2H-SnS2 (P-3m1), +1% biaxial strain in the (0001) plane by PBE+D3(BJ) → strain component in the direction normal to (0001) -0.966 %
In2TeSe2 (I41md) by PBEsol → net magnetization 0.0 μ_B/atom
iridium(IV) oxide (IrO2) (P4_2/mnm), (001) plane strained biaxially by -1.2% by PBEsol → phonon-limited in-plane resistivity ρ_ab at 300 K 6.589 uOhm cm, c-axis resistivity due to electron-phonon scattering at 300 K 10.37 uOhm cm, electron-phonon mass enhancement parameter λ 0.153, conduction-electron mean free path at 300 K 17.23 nm; vs expt.: unstrained IrO2 (rutile, P42/mnm): resistivity = 28 μΩ cm (single crystal, in the basal plane, 300 K, resistivity), resistivity = 49 μΩ cm (single crystal, along c, 300 K, resistivity)
cubic perovskite yttrium monoaluminate, at 2.5 GPa by PBE0@PBE → theoretical band gap 5.4 eV
Co2IrMo (P4/mmm) by PBEsol → longitudinal sound speed in the polycrystalline material 6.239 km s⁻¹, speed of sound (shear waves, polycrystal) 3.499 km s⁻¹, Debye temperature derived from elastic moduli 502.7 K
Co2Ge3Se4S4 (I-4) by r²SCAN → highest magnetic moment on any atom 2.24 μB, saturation magnetization 0.00 T, magnetic energy difference ΔE = E_other − E_FM (lowest-energy other order) -120 meV per magnetic atom
BaO7UW (Cmcm) by r²SCAN+rVV10 → net magnetization 0.0 μ_B/atom
AlLi2Pt (F-43m) by PBEsol → D(E) averaged from about 0.2 eV below to about 0.2 eV above E_F 0.338 states/eV per atom, Fermi-surface average of v_F 8.659 10⁵ m/s, isotropic shear modulus μ (Hill approximation) 41.08 GPa, Young's modulus E in the Hill approximation 107.2 GPa, elastic stiffness constant C11 118.5 GPa, elastic stiffness constant C12 78.42 GPa
O4SiSn (I-4), fixed GeSiO4 cell by mBJ → average electron effective mass 0.75 m₀
AgS2Y (I4_1md) by r²SCAN+rVV10 (remark: without LO-TO splitting) → highest-frequency Γ mode without LO–TO splitting 302 cm-1
silver antimony ditelluride (AgSbTe2) (I-42d) by r²SCAN+rVV10 → crystal density 5.53 g cm⁻³, cohesive energy per atom 2.64 eV/atom; vs expt.: AgSbTe2 (Fm-3m): density = 7.12 g/cm³ (composition may be Ag19Sb29Te52)
AlB2-type zirconium boride by PBEsol → crystal density 6.199 g cm⁻³, average nearest-neighbor distance ⟨d_NN⟩ 2.057 angstrom, lattice constant a 3.155 angstrom, length of lattice vector c 3.507 angstrom, avg. NN distance at the Zr site (12 neighbors) 2.528 angstrom; vs expt.: density = 6.11 g/cm³ (theoretical density), a = 3.17 Å (AlB2 type)
AsCeLaTe (P2_1/m) by PBE → highest magnetic moment on any atom 0.90 μB, saturation magnetization 0.10 T, absolute value of the spin polarization at E_F 67 %, magnetic energy difference ΔE = E_other − E_FM (lowest-energy other order) 1 meV per magnetic atom
chromium(III) vanadate (CrVO4) (Cc) by r²SCAN+U → mean atomic volume 10 A^3/atom; vs expt.: CrVO4 (Cmcm): volume = 11.38 Å³/atom (diffraction)
Li2B2Se5 (Cmcm) by r²SCAN → crystal density 3.38 g cm⁻³, E_hull (compound itself excluded from the hull) 16 meV per atom, cohesive energy per atom 3.73 eV/atom
AlGaP2 (P3m1) by PBEsol on HSE06 bands + spin-orbit coupling → mean mobility of electrons over crystal directions at 300 K 405.4 cm²/(V s), basal-plane component of the electron mobility tensor at 300 K 394.9 cm²/(V s), electron mobility parallel to c at 300 K 426.3 cm²/(V s), hole mobility at 300 K averaged over x, y and z 167.1 cm²/(V s), μ_h,c (300 K) 116.7 cm²/(V s)